Computed values

SnS₂O₈ (No. 12), at 1 GPa | r2SCAN+rVV10 | cell volume per atom: 12.2 A^3/atom
LaSb (lanthanum antimonide) (No. 194) | LDA | cell volume per atom: 34.2 A^3/atom; vs measured: LaSb (Fm-3m): volume 34.35 Å³/atom (diffraction)
Nb₂Mo₃ (No. 166), at 6 GPa | HSE06 | cell volume per atom: 15.9 A^3/atom
Na₂Be₂F₇ (No. 12) | r2SCAN | cell volume per atom: 12.8 A^3/atom